{"formula": "monoclinic Y2Ni2Ga", "sg": "No. 15", "xc": "r2SCAN", "ΔE_hull [meV per atom]": 0.0, "cohesive energy (E_coh) [eV per atom]": 4.63, "N(E_F) [per eV per atom]": 0.72, "γ_bare [mJ/(mol K²)]": 8.55, "calculated density [g/cm^3]": 6.60}
{"formula": "cubic Ba2NiPtO6", "sg": "No. 225", "xc": "r2SCAN+U", "ΔE_hull [meV per atom]": 64, "N(E_F) [per eV per atom]": 0.37, "γ_bare [mJ/(mol K²)]": 8.7, "calculated density [g/cm^3]": 7.90, "energy of formation including the spin-orbit interaction [eV per atom]": -1.805}
{"formula": "rhombohedral NiPd3Se6", "sg": "No. 146", "xc": "r2SCAN", "ΔE_hull [meV per atom]": 60, "cohesive energy (E_coh) [eV per atom]": 3.50, "N(E_F) [per eV per atom]": 0.45, "γ_bare [mJ/(mol K²)]": 10.6, "calculated density [g/cm^3]": 7.19}
{"formula": "rhombohedral La8As3Se4S", "sg": "No. 166", "xc": "r2SCAN+rVV10", "ΔE_hull [meV per atom]": 3, "cohesive energy (E_coh) [eV per atom]": 5.73, "N(E_F) [per eV per atom]": 0.36, "γ_bare [mJ/(mol K²)]": 13.6, "calculated density [g/cm^3]": 6.18}
{"formula": "hexagonal CrRhAs", "sg": "No. 189", "xc": "r2SCAN", "ΔE_hull [meV per atom]": 0.0, "cohesive energy (E_coh) [eV per atom]": 4.37, "N(E_F) [per eV per atom]": 0.35, "γ_bare [mJ/(mol K²)]": 2.46, "calculated density [g/cm^3]": 8.51, "experimental value": "Sommerfeld coefficient 33 mJ/(mol K²) (at low temperatures, from the heat capacity, on a single crystal)"}
{"formula": "orthorhombic CoPt6Zn5", "sg": "No. 71", "xc": "r2SCAN", "ΔE_hull [meV per atom]": 15, "cohesive energy (E_coh) [eV per atom]": 4.38, "N(E_F) [per eV per atom]": 0.29, "γ_bare [mJ/(mol K²)]": 8.2, "calculated density [g/cm^3]": 15.3, "energy of formation including the spin-orbit interaction [eV per atom]": -0.505}
{"formula": "HfNi5B2", "sg": "Immm", "xc": "r2SCAN", "ΔE_hull [meV per atom]": 44, "cohesive energy (E_coh) [eV per atom]": 5.71, "N(E_F) [per eV per atom]": 0.39, "γ_bare [mJ/(mol K²)]": 7.28, "calculated density [g/cm^3]": 9.93, "energy of formation including the spin-orbit interaction [eV per atom]": -0.458}
{"formula": "monoclinic Ag2CuRhO4", "sg": "No. 10", "xc": "r2SCAN+U", "ΔE_hull [meV per atom]": 0.0, "N(E_F) [per eV per atom]": 0.35, "γ_bare [mJ/(mol K²)]": 6.56, "calculated density [g/cm^3]": 7.37}